DFT results

Compound  Space group  System  Functional  Result  lab value
PSeCl  P21/c  -  the Bethe-Salpeter equation (on r2SCAN's bands)  lowest singlet exciton binding energy from the Bethe–Salpeter equation 0.611 eV; energy offset ΔE of the lowest optically bright exciton from the lowest singlet state 0.000 meV; total oscillator strength per unit volume of the lowest-energy bright exciton 0.61 per nm³; oscillator strength of the first bright exciton along its strongest polarization direction 1.8 per nm³; energy of the lowest singlet exciton relative to the lowest triplet 314.0 meV  -
BaOs2AsP  P4/mmm  -  DFT-r2SCAN  calculated density 9.90 g/cm^3; signed distance to the hull of all other phases (positive above) 72 meV/atom; energy of cohesion 5.55 eV atom⁻¹; N(EF) 0.40 per eV per atom  -
silicon  -  at 3 GPa  DFT-r2SCAN  calculated electronic band gap 0.67 eV  Si (diamond cubic, Fd-3m) at ambient pressure: band gap = 1.1 eV
hexagonal HgCsBO₃  P6̄  -  r2SCAN+rVV10  calculated density 5.66 g/cm^3; signed distance to the hull of all other phases (positive above) 100 meV/atom; energy of cohesion 4.42 eV atom⁻¹  -
trigonal Sn₂CuAu  P3̄m1  -  DFT-PBEsol  lattice constant a 4.231 angstrom; cell parameter along the c axis 5.233 angstrom; calculated density 10.19 g/cm^3; mean nearest-neighbour (NN) spacing 2.667 angstrom  a = 4.26, c = 5.269 Å (single crystal, X-ray diffraction)
β-Ga2Se3  Cc  -  r2SCAN+rVV10  modulus of rigidity 25 GPa; Young's modulus 61 GPa  Ga2Se3 (F-43m): Young's modulus = 60.5 GPa (Berkovich nanoindentation)
rhombohedral Cd₄Mg₄La₃  R3̄m  -  DFT-r2SCAN  K0 44 GPa  -
Cr3WO6  R-3  -  r2SCAN+U  misfit strain for the best symmetry-preserving match to Ni(111) 1.3 %; area of the smallest cell lattice-matched to nickel (111) to within 2% 21 Å²; lattice mismatch strain with Ni(111) for the best simple match that retains symmetry 1.3 %; strain ε at the optimal simple lattice match with Ni(111) 1.3 %  -
hexagonal ReScC₂  P6₃/mmc  -  DFT-r2SCAN  magnetic moment per atom 0.00 μB/atom  -
rhombohedral Cr₃YB₄S₁₂  R32  -  DFT-PBE  calculated density 3.04 g/cm^3; signed distance to the hull of all other phases (positive above) 168 meV/atom; energy of cohesion 4.50 eV atom⁻¹  -
SnPo  P-3m1  -  r2SCAN+rVV10  calculated density 7.05 g/cm^3; signed distance to the hull of all other phases (positive above) 36 meV/atom; energy of cohesion 3.08 eV atom⁻¹; N(EF) 0.05 per eV per atom  -
Ba3As2  P4/mbm  -  DFT-PBE  calculated density 5.14 g/cm^3; signed distance to the hull of all other phases (positive above) 112 meV/atom; energy of cohesion 3.31 eV atom⁻¹; N(EF) 0.23 per eV per atom  Ba3As2 (phase not stated): density = 4.1 g/cm³ (288 K)